DFT results

* rhombohedral ZnSc2SnO6 [R3]: MS-B86bl (remark: doubtful: it includes the strain energy of another functional's geometry) formation energy -2.40 eV/atom
* Y2Ru3Ge5 [Ibam]: r2SCAN volume 17.5 Å³/atom
* orthorhombic GeTe2F12 [Pnnm]: r2SCAN electrons per atom (filled shells, Te 5p) 1.4, band centre from the valence band top (filled shells, Te 5p) -3.88 eV, electrons per atom (filled shells, F 2p) 5.6, band centre from the valence band top (filled shells, F 2p) -2.30 eV
* tetragonal Ba2Tl [I4/mmm]: Eliashberg theory (on r²SCAN's linear response, with PBEsol's spin-orbit correction) Sommerfeld coefficient γ in r2SCAN, with any correction for spin-orbit coupling 6.90 mJ/(mol K²), superconducting temperature by anisotropic Eliashberg theory in r2SCAN, with any correction for spin-orbit coupling 0.2 K, electron-phonon coupling λ in r2SCAN, with any correction for spin-orbit coupling 0.42, superconducting temperature by isotropic Eliashberg theory in r2SCAN, with any correction for spin-orbit coupling 0.1 K, London penetration depth without defects in r2SCAN, with any correction for spin-orbit coupling 82 nm, coherence length without defects in r2SCAN, with any correction for spin-orbit coupling 3597 nm
* orthorhombic K2AuP [Cmcm]: r²SCAN+SOC (remark: The undoped crystal's own electrons and holes change the coefficient by 10 μV/K or more up to 10¹⁹ per cm³ at 900 K, and the second set's often at heavier doping and lower temperature too. Those values hang on the gap, and on giving electrons and holes the same relaxation time. r2SCAN usually makes a gap too narrow. HSE06 gives these bands a gap of 1.41 eV) undoped Seebeck coefficient with scattering by density of states (600 K) -873 μV/K, undoped Seebeck coefficient with scattering by density of states (900 K) -580 μV/K
* orthorhombic Sc5Ga2Sb2 [Cmce]: r2SCAN theoretical band gap 0.00 eV
* Hf2Ge [I4/mcm], Cr substituting for Ge, 1 in 8: MS1 substitution energy 3.24 eV
* orthorhombic Sn2GeMo3O12 [Pnma]: r2SCAN density 4.18 g/cm³, energy above competing phases 130 meV/atom, cohesive energy 5.26 eV/atom
* orthorhombic Ti4CoN2 [Cmcm]: r2SCAN plasma frequency 2.71 eV, rms Fermi velocity 2.83 ×10⁵ m/s, resistivity times mean free path 20.2 ×10⁻¹⁶ Ω m², lowest plasma frequency 2.00 eV, highest plasma frequency 3.54 eV, resistivity times mean free path along best axis 12.5 ×10⁻¹⁶ Ω m²
* In2AlBAs4 [Amm2], at 3 GPa: r2SCAN theoretical band gap 0.00 eV
* Ba6W2ON6 [R-3]: HSE06 theoretical least direct gap 1.78 eV, theoretical band gap with spin-orbit coupling 1.56 eV, theoretical least direct gap with spin-orbit coupling 1.78 eV
* trigonal SrNb2O6 [P-31m]: HSE06 theoretical smallest direct gap 5.410 eV; vs experiment: SrNb2O6 (P21/c): band gap 4.18 eV (powder, UV-vis diffuse reflectance absorption edge)